Simulation summary

| Crystal | Symmetry | System | Theory | Remark | Result | experimental value |
|---|---|---|---|---|---|---|
| hexagonal NbBaO3 | P6_3/mmc | electrons as charge carriers | HSE06+SOC | - | S (600 K, doping 1e+18 cm⁻³) -641 μV/K; S (600 K, doping 1e+19 cm⁻³) -449 μV/K; S (600 K, doping 1e+20 cm⁻³) -258 μV/K; S (600 K, doping 1e+21 cm⁻³) -100 μV/K | - |
| rhombohedral Ni12Co4Si31 | R3m | spin polarisation off | r2SCAN meta-GGA | - | mean atomic volume 13.0 Å³ per atom | - |
| orthorhombic GaPd2Sr2 | Immm | - | r2SCAN meta-GGA | - | modulus of rigidity 24.3 GPa; Young's modulus (Y) 63.3 GPa; Poisson's ratio 0.30; calculated density 6.26 g/cc; incompressibility K 51.7 GPa; universal elastic anisotropy index 0.40 | - |
| Sr(111) on LaOCl(001) (matlockite structure) | - | - | r²SCAN+rVV10 | this method failed a lab check: a work of adhesion's change between two substrates | ideal work of separation 0.39 J m⁻²; W_adh (upper limit 2 × metal surface energy) 0.39 J m⁻²; equilibrium contact angle 96 deg | - |
| tetragonal TiMg3SrN4 | I4_1/a | N vacancy (V_N), 16f site at (0.08, 0.08, 0.69) | DD-RSH-CAM | - | trap level E_t − E_v (+3/+2) 1.03 eV; trap depth E_c − E_t (+3/+2) 3.04 eV; trap level E_t − E_v (+2/+1) 1.75 eV; trap depth E_c − E_t (+2/+1) 2.32 eV; trap level E_t − E_v (+1/0) 2.68 eV; trap depth E_c − E_t (+1/0) 1.39 eV | - |
| orthorhombic Sr2BaS3 | Immm | 600 K | r²SCAN+rVV10 | - | lattice contribution to the thermal conductivity parallel to a 3.0 W/m-K; LTC along the b-axis 3.0 W/m-K; lattice thermal conductivity along the c axis 2.7 W/m-K | - |
| Ca2IrTaO6 | P21/c | - | r2SCAN meta-GGA | - | E_f -2.68 eV per atom | - |
| rhombohedral Sb2Te2S | R-3m | - | the RPA on formation and cohesion (on r²SCAN's orbitals) | - | cohesive energy in the random-phase approximation 2.70 eV per atom; RPA formation energy -0.17 eV per atom | - |
| monoclinic Ga2Zn2Au2Mg | C2/m | - | r2SCAN meta-GGA | - | lightness (L*) 84; a* value -1; CIELAB b* -8; CIELAB chroma 8 | - |
| orthorhombic MnZrGe (001) | Pnma | Mn-terminated, with Mn beneath and, on the other side, Ge-terminated, with Zr beneath | r2SCAN meta-GGA | - | average surface formation energy 2.02 J m⁻²; half the trace of the mean surface stress tensor (tensile positive) 1.1 N/m | - |
| ZnMn2Te4 | Fd-3m | - | r²SCAN+rVV10 | - | elastic constant C11 65.7 GPa; elastic constant C12 47.8 GPa; elastic constant C44 22.8 GPa | - |
| orthorhombic Sn3Au3Sr | Pmmn | - | r2SCAN meta-GGA | - | Sr 4d PDOS at E_F (states/eV/Sr atom) 0.28; Au 5d PDOS at E_F (states/eV/Au atom) 0.079; Sn 5s PDOS at E_F (states/eV/Sn atom) 0.067; Sn 5p PDOS at E_F (states/eV/Sn atom) 0.39 | - |
| tetragonal Pt2ZrSi2 | P4/nmm | - | r2SCAN meta-GGA | - | elastic constant C11 263 GPa; elastic constant C12 139 GPa; elastic constant C13 148 GPa; elastic constant C33 329 GPa; elastic constant C44 83.0 GPa; elastic constant C66 42.3 GPa | - |
| triclinic Cs2In2Te6O16 | P-1 | - | r2SCAN meta-GGA | - | energy above hull (E_hull) 0.0 meV atom⁻¹; cohesive energy (E_coh) 3.90 eV per atom; calculated density 5.26 g/cc; formation energy E_f calculated with spin–orbit coupling (SOC) -1.382 eV per atom | - |
| rhombohedral Au6Pd12Ni | R-3 | - | r2SCAN meta-GGA | - | number of 3d electrons per nickel atom in filled states 8.5; Ni 3d-band center vs. E_F (occupied states) -2.62 eV; number of 4d electrons per palladium atom in filled states 9.4; Pd 4d-band center vs. E_F (occupied states) -2.28 eV; number of 5d electrons per gold atom in filled states 9.7; Au 5d-band center vs. E_F (occupied states) -4.04 eV | - |
| Ba2ZrO4 | Pbam | - | r2SCAN meta-GGA | - | elastic constant C44 57.1 GPa; elastic constant C55 27.3 GPa; elastic constant C66 50.5 GPa | - |
| monoclinic CoBaLiF6 | P2_1/c | - | r²SCAN+U | - | mean atomic volume 13.1 Å³ per atom | volume = 13.24 Å³/atom (diffraction) |
| tetragonal Cs4US8C8N8 | P4/n | - | r²SCAN+rVV10 | - | effective mass of electrons 22.00 m₀ | - |
| tetragonal Al4Cu3Co | P4/mmm | - | r²SCAN, Reuss's bound at 300 K | - | B_R (300 K, r2SCAN) 137.3 GPa | - |
| chalcopyrite copper aluminum disulfide | - | - | r2SCAN meta-GGA | - | static dielectric constant κ 7.9 | static permittivity = 7 |
| orthorhombic ordered K0.25Rb0.75I | Cmmm | - | DFT (PBEsol) | - | calculated density 3.529 g/cc; average distance from each atom to its closest neighbor 3.588 Å; cell length a 10.23 Å; b lattice parameter 14.46 Å; unit-cell parameter c 5.111 Å; mean bond length between the Rb site and its 6 nearest neighbours 3.633 Å | - |
| monoclinic SnCdLi2Te3Se | Cm | - | mBJ | doubtful | effective mass of electrons 0.33 m₀ | - |
| rhombohedral Pt2Te3(0001) on top of orthorhombic GdAlO3(110) | - | - | r²SCAN+rVV10 | this method failed a lab check: work of separation | ideal work of separation 0.389 J m⁻² | - |
| ErAgSn | P63mc | holes | HSE06 hybrid DFT | - | maximum S²σ/τ at 300 K 0.27 ×10¹⁰ W/(m K² s); maximum S²σ/τ at 600 K 0.81 ×10¹⁰ W/(m K² s); maximum S²σ/τ at 900 K 1.4 ×10¹⁰ W/(m K² s) | - |